CGe2Pb2Si in No. 156 by HSE03 → atomic volume 23.7 Å3/atom
K2PaSbO6 in P4/mmm by DFT-r2SCAN → atomic volume 14.5 Å3/atom
zinc-blende BeSe in F-43m, -1% biaxial strain in the (111) plane by PET-OMat-S+D3(BJ) (machine-learned potential) → atomic volume 16.4 Å3/atom
CuPd5Sc4 in No. 123 by DFT-r2SCAN → atomic volume 16.9 Å3/atom
As2Si2TiV in No. 99 by DFT-r2SCAN → atomic volume 15.0 Å3/atom
BiZrIrO6 in P-31c by DFT-r2SCAN → atomic volume 13.5 Å3/atom
In4Al2N3Sb3 in P3m1, at 1.5 GPa by r²SCAN+rVV10 → atomic volume 20.0 Å3/atom
RuSn in No. 198 by DFT-r2SCAN → atomic volume 17.1 Å3/atom
Au2GeO4Zn in No. 122 by DFT-HSE06 → atomic volume 15.2 Å3/atom
RbSrI2Br in P4/mmm by r²SCAN+rVV10 → atomic volume 47.6 Å3/atom
orthorhombic SSn in No. 62, under an applied pressure of 4.5 GPa by DFT (LDA) → atomic volume 20.9 Å3/atom [experiment: SSn (Pnma) at ambient pressure: volume 24.31 Å³/atom (diffraction)]
CaLaIrCu in Amm2 by DFT-PBEsol → atomic volume 22.7 Å3/atom
chalcopyrite CuGaTe2 by DFT (LDA) → atomic volume 25.9 Å3/atom
La2Pd4SnSi3 in P-4m2 by DFT-r2SCAN → atomic volume 19.4 Å3/atom
B8Fe7Mn in No. 8 by PET-OMat-S (machine-learned potential) → atomic volume 8.0 Å3/atom
CaCd4F10 in No. 139 by DFT-r2SCAN → atomic volume 13.1 Å3/atom
ordered Sn0.5Ge0.5Te in No. 166 by r²SCAN+rVV10 → atomic volume 28.9 Å3/atom
MnO3Pb in No. 148 by PET-OMat-S (machine-learned potential) → atomic volume 18.0 Å3/atom
Al2N4ScY in No. 12, biaxially strained by +2.4% in the (010) plane by DFT-PBEsol → atomic volume 10.9 Å3/atom
Dy4S3 in No. 166 by r²SCAN+rVV10 → atomic volume 22.8 Å3/atom
Ga2Pd in No. 225 by DFT-r2SCAN → atomic volume 17.3 Å3/atom
Ag4F2Se in No. 10 by vdW-DF-cx → atomic volume 17.8 Å3/atom
Sn6Ge in P-1 by DFT-r2SCAN → atomic volume 33.4 Å3/atom
PuPd6Au in P4/mmm by DFT-r2SCAN → atomic volume 16.4 Å3/atom
AlRh2W in No. 123 by OFR2 → atomic volume 13.8 Å3/atom
GeSY2 in No. 166 by DFT-r2SCAN → atomic volume 23.6 Å3/atom
Ga6Hf3Mn2 in No. 59 by DFT-r2SCAN → atomic volume 16.5 Å3/atom [experiment: volume 16.38 Å³/atom (diffraction)]
Hf2CS MAX phase in P63/mmc by DFT-r2SCAN → atomic volume 14.9 Å3/atom
AgPO3 in P21/c by DFT-r2SCAN → atomic volume 13.2 Å3/atom [experiment: volume 13.24 Å³/atom (293 K, diffraction)]
Dy2NPb in No. 194 by DFT-r2SCAN → atomic volume 21.1 Å3/atom
TaMoIr10 in C2/m by r²SCAN-L → atomic volume 14.8 Å3/atom
CNNaO in No. 160, under an applied pressure of 4 GPa by DFT (LDA) → atomic volume 11.7 Å3/atom [experiment: CNNaO (R3m) at ambient pressure: volume 13.93 Å³/atom (diffraction)]